Calculations on a Li_i center in CuPN2 (space group I-42d) (Δμ from equilibrium with the host's decomposition products) with r2SCAN with HSE06 band edges yield a defect formation energy with EF halfway between the VBM and CBM of 3.94 eV.
Calculations on ZrV2B4 (space group Immm) with r2SCAN yield an interband contribution to ε2 at 0.5 eV of 66, an interband contribution to ε2 at 0.75 eV of 49, an interband contribution to ε2 at 1 eV of 40, an interband contribution to ε2 at 1.25 eV of 32, an interband contribution to ε2 at 1.5 eV of 31 and an interband contribution to ε2 at 2 eV of 21.
With r2SCAN, we obtain for LaZn3Ga (space group I4mm) an unscreened Drude plasma frequency ħω_p of 5.38 eV, an unscreened plasma energy (minimum over polarisation directions) of 5.30 eV, a lowest-energy plasmon of 12.99 eV, a solar absorptance of an opaque sample of 40 %, a fraction of daylight transmitted by a 10-nm-thick film of 22 % and a width of the hyperbolic region of 0.00 eV.
Calculations on silicon ditelluride (space group Pa-3) with MN12-SX yield a theoretical Eg of 0.00 eV.
Calculations on amorphous Zn80Sn20 oxide with r2SCAN+rVV10 (remark: a learned potential made the glass) yield a constant-volume specific heat (harmonic approximation, 500 K) of 0.525 J g⁻¹ K⁻¹ and a constant-volume specific heat (harmonic approximation, 600 K) of 0.540 J g⁻¹ K⁻¹.
Calculations on holes in Cs2HgPdCl6 (space group I4/mmm) with r2SCAN+SOC (remark: The undoped crystal's own electrons and holes change the coefficient by 10 μV/K or more up to 10¹⁸ per cm³ at 900 K, and the second set's often at heavier doping and lower temperature too. Those values hang on the gap, and on giving electrons and holes the same relaxation time. r2SCAN usually makes a gap too narrow. HSE06 gives these bands a gap of 2.15 eV) yield a maximum power factor divided by relaxation time at 300 K with a Seebeck coefficient magnitude of at least 100 μV/K of 12 ×10¹⁰ W/(m K² s).
Calculations on As2TeSe2 (space group C2/m) (at 300 K) with r2SCAN+rVV10 yield a median vg (heat carriers, lowest-κ direction) of 1.1 km/s and a τ_median of heat carriers along the axis of smallest κ of 19 ps.
Calculations on RbNa2UBr6 (space group R3) with r2SCAN+U yield an effective mass of electrons along the crystallographic c axis of 28 m₀.
With HSE06, we obtain for H vacancy in C10H6N2O4 (space group P-1) (site 2i at 0.07 0.11 0.45) a (1+/0) defect level above the top of the valence band of 0.75 eV, a (1+/0) defect level below the bottom of the conduction band of 2.09 eV, a (0/1−) defect level above the top of the valence band of 2.68 eV and a (0/1−) defect level below the bottom of the conduction band of 0.15 eV.
Calculations on MgSc3CrZr3N8 (space group Pmmm) with r2SCAN yield a largest atom-resolved magnetic moment of 2.60 Bohr magnetons, a magnetisation μ0M of 0.00 T, an absolute DOS spin polarization at EF of 0.00 % and an energy advantage of parallel spin alignment over the best alternative arrangement of -10 meV per magnetic atom.
With HSE06, we obtain for Sc2PtAu6 (space group C2/m) a theoretical Eg of 0.00 eV.
With r2SCAN, we obtain for Y2CrZnAs2O2 (space group P-4m2) a reflectivity for light of wavelength 450 nm of 34 %, a reflectivity for light of wavelength 550 nm of 29 %, a reflectivity for light of wavelength 633 nm of 25 % and a reflectivity for light of wavelength 650 nm of 24 %.
Calculations on CuBe2GaSe4 (space group I-4) with r2SCAN yield a B0 of 75 GPa.
With r2SCAN, we obtain for Zr2Au (space group I4/mmm) a closest Zr–Au contact distance of 2.99 Å.
With HSE06, we obtain for KTlAg4Nb2S8 (space group Pm) (remark: doubtful) an effective mass of electrons of 1.56 m₀.
With HSE06+SOC, we obtain for electron carriers in dilithium hexafluorozirconate (space group C2/c) (remark: The electrons are so heavy that they may hop rather than move in bands, which the calculation assumes) a thermoelectric power at 600 K and a carrier density of 1e+18 cm⁻³ of -814 μV K⁻¹, a thermoelectric power at 600 K and a carrier density of 1e+19 cm⁻³ of -615 μV K⁻¹, a thermoelectric power at 600 K and a carrier density of 1e+20 cm⁻³ of -416 μV K⁻¹ and a thermoelectric power at 600 K and a carrier density of 1e+21 cm⁻³ of -214 μV K⁻¹.
With r2SCAN+rVV10 with HSE06 band edges, we obtain for a Zn_In center in indium sesquiselenide (space group Imm2) (remark: further charges may be stable) a ZPL position for electron capture by a center of charge 0 of 0.62 eV, a relaxation energy E_rel (electron capture, initial charge 0) of 0.47 eV, a mean energy of the phonons coupled to electron capture by a center of charge 0 of 15 meV, a HR factor S, lower limit (e⁻ capture, charge state 0) of 30.3 and a classical barrier for nonradiative electron capture in the 0 charge state of 0.01 eV.
Calculations on YP7 (space group P21/c) with r2SCAN shifted to the HSE06 gap yield a theoretical optical absorption onset relative to Eg of 0.36 eV, a direct absorption edge (α = 10 μm⁻¹) of 1.95 eV, an optical absorption coefficient for vertical transitions at a wavelength of 589 nm of 11 per μm and a maximum theoretical PV efficiency for a 0.5-micrometer-thick absorber (direct absorption only) of 22.9 %.
Calculations on EuPS3 (space group P21/c) (at a temperature of 300 K) with r2SCAN yield a lattice contribution to the thermal conductivity along a within one grain of size 100 nm of 0.89 W/m-K, a b-axis κph within one 100 nm crystallite of 1.0 W/m-K and an intragranular κ_lat along the c axis (grain size 100 nm) of 1.1 W/m-K.
Measurements on LiNbO3 (R-3) find a volume of 11.26 Å³/atom (diffraction). With optB86b-vdW, we obtain for ilmenite-type lithium metaniobate (space group R-3) an atomic volume of 11.1 Å^3/atom.
Calculations on a Pb_Na center (site 2 of 2) in Na2BiInSe4 (space group P2/m) (8.33% Pb doping) with HSE06 yield a theoretical largest spacing between adjacent energy levels near the Fermi level of 0.989 eV and a theoretical occupied-unoccupied gap of 0.000 eV.
Calculations on C6H12N4O6 (space group P21/c) with r2SCAN+rVV10 yield a closest H–N contact distance of 1.01 Å, a closest H–O contact distance of 1.05 Å, a closest C–H contact distance of 1.08 Å and a closest C–O contact distance of 1.23 Å.
Calculations on La3Li2Sn2 (space group Immm) (-1.2% biaxial strain in the (001) plane) with PBEsol yield an atomic volume of 28.0 Å^3/atom.
With HSE06 with r2SCAN's spin-orbit shift, we obtain for WSSe on MoSe2 a theoretical bandgap of the bottom layer of 1.79 eV and a theoretical bandgap of the top layer of 1.90 eV.
With r2SCAN, we obtain for ScMo5 (space group C2/m) (pressurized to 6 GPa) a longest Sc bond length in the first coordination shell of 3.153 Å and a dilatation ΔV/V of -2.690 %.
With r2SCAN, we obtain for Ag6InO8(NO3) (space group Fmm2) a bulk resistivity times mean free path along the axis where the product is largest of 48.7 ×10⁻¹⁶ Ω m².
With HSE06, we obtain for interstitial H in Bi2Al4O9 (space group Pbam) a (1+/1−) defect level above the top of the valence band of 3.36 eV and a (1+/1−) defect level below the bottom of the conduction band of 0.74 eV.
Calculations on Y2ZrAs3 (space group I4/mmm) with PBEsol yield a B0 of 97 GPa.
Calculations on a Sb_Si center (site 3 of 5) in Ge3Si5 (space group P2/m) (site fraction 1/20) with HSE06 yield an energy of substitution of 1.03 eV.
With r2SCAN, we obtain for Pt3CuB (space group R-3m) a main component Vzz of the EFG tensor at Cu of 2.58 ×10²¹ V/m², a (Vxx − Vyy)/Vzz at the Cu site of 0.00, a Cu quadrupolar coupling constant CQ (absolute value) of 13.7 MHz, a max. NQR freq. (Cu) of 6.86 MHz and a (Vxx − Vyy)/Vzz at the B site of 0.00.
Calculations on La3As2S (space group Immm) with HSE06 yield a θD from the mean sound velocity of 303.7 K.
Calculations on NiRuIr6 (space group P4/mmm) with r2SCAN yield a shear elastic modulus of 210 GPa, an elastic modulus of 524 GPa, a Poisson ratio (ν) of 0.25, a mass density of 19.8 g/cm³, an inverse volume compressibility of 344 GPa and an elastic anisotropy (universal index) of 0.20.